DFT results

Within DD-r²SCANH with spin-orbit coupling, NaBaP3O9 [#19] (structure from r2SCAN relaxation) is found to have a theoretical E_gap of 10.1 eV. HfNi4Cu [#216] was studied in r²SCAN+SOC, where its theoretical E_gap equals 0.0 eV. Within hybrid DFT (HSE06), a (100) film of TiWCu (film thickness ~8 Å, plane indexed on the ordered lattice, Ag replacing the outermost Cu atoms) is found to have a theoretical E_gap of 0.0 eV. BaSr2Zn [#139] was studied in optB86b-vdW, where its theoretical E_gap equals 0.0 eV. Within DFT (r2SCAN), Hf6IrN [P-1] is found to have a theoretical E_gap of 0.0 eV. Within hybrid DFT (HSE06), NaPtI4 [#12] is found to have a theoretical E_gap of 0.7 eV. Within PBE0, LaYO3 [P-6m2] is found to have a theoretical E_gap of 3.9 eV. Ra2HIO6 [#8] was studied in DFT (r2SCAN), where its theoretical E_gap equals 2.9 eV. Within DFT (PBEsol), V5Ni [#65] is found to have a theoretical E_gap of 0.0 eV. Within PBEsol+DMFT, TiCuAg3Al [Amm2] is found to have a theoretical E_gap of 0.0 eV. Within G0W0 with spin-orbit coupling, MgAl2Sb2Se4 [#164] is found to have a theoretical E_gap of 1.0 eV. Within HSE06+D3(BJ), 4H-SnS2 [P63mc] (-3.6% uniaxial strain along [11-20], other dimensions held) is found to have a theoretical E_gap of 1.9 eV. Experimentally, unstrained SnS2 (4-layer polytype, P63mc) has a band gap of 2.22 eV (optical absorption). Within DD-r²SCANH, In2Ga2SSe3 [#6] is found to have a theoretical E_gap of 1.9 eV. Within DSH, Al4GeO8 [#12] (ε_[100] = -1%, uniaxial) is found to have a theoretical E_gap of 8.0 eV. Within hybrid DFT (HSE06), Ba2CuUO6 [#139] is found to have a theoretical E_gap of 3.1 eV. ScZr3N4 [Pm-3m] was studied in DFT (PBEsol), where its theoretical E_gap equals 0.0 eV. Within DFT (r2SCAN), BaScPd2 [#123] is found to have a theoretical E_gap of 0.0 eV. Within TPSS, Mg2AgAlSe4 [I-42m] (+2.4% biaxial strain in the (001) plane) is found to have a theoretical E_gap of 1.8 eV. skutterudite cobalt triphosphide (structure from r2SCAN relaxation) was studied in GLLB-SC, where its theoretical E_gap equals 0.0 eV. In the lab, it shows a band gap of 0.43 eV (skutterudite, 298 K). Within sX-LDA, In6PSb5 [P3m1] is found to have a theoretical E_gap of 0.0 eV. Within DFT (r2SCAN), Cr3BC [#62] (treated as non-magnetic) is found to have a theoretical E_gap of 0.0 eV. NiPdGaF6 [C2/c] was studied in hybrid DFT (HSE06), where its theoretical E_gap equals 3.0 eV. C8H6CrO4 [#2] was studied in hybrid DFT (HSE06), where its theoretical E_gap equals 4.1 eV. KBiSTe [#11] was studied in hybrid DFT (HSE06) (remark: doubtful: a label or description may not fit the structure that was computed), where its theoretical E_gap equals 1.7 eV. the RuNi5 (010) surface [#59] (d_slab = 15.0 Å) was studied in DFT (PBEsol), where its theoretical E_gap equals 0.0 eV. Within GLLB-SC, AlB3N4 [#115] (at p = 3 GPa) is found to have a theoretical E_gap of 5.6 eV. Within hybrid DFT (HSE06), C16H20N10O4S2Zn [#2] is found to have a theoretical E_gap of 3.7 eV. InB4N3P2 [#160] was studied in hybrid DFT (HSE06), where its theoretical E_gap equals 0.0 eV. Within r²SCAN+rVV10, Ti13Te24 [#2] is found to have a theoretical E_gap of 0.0 eV. CuZnInSe3 [#8] was studied in hybrid DFT (HSE06), where its theoretical E_gap equals 1.0 eV. Within sX-LDA, Zr4S2Se5Te [#156] (-0.75% isotropic strain within the (0001) plane) is found to have a theoretical E_gap of 0.0 eV. Within hybrid DFT (HSE06), Rb2CsNbO4 [#42] is found to have a theoretical E_gap of 5.0 eV.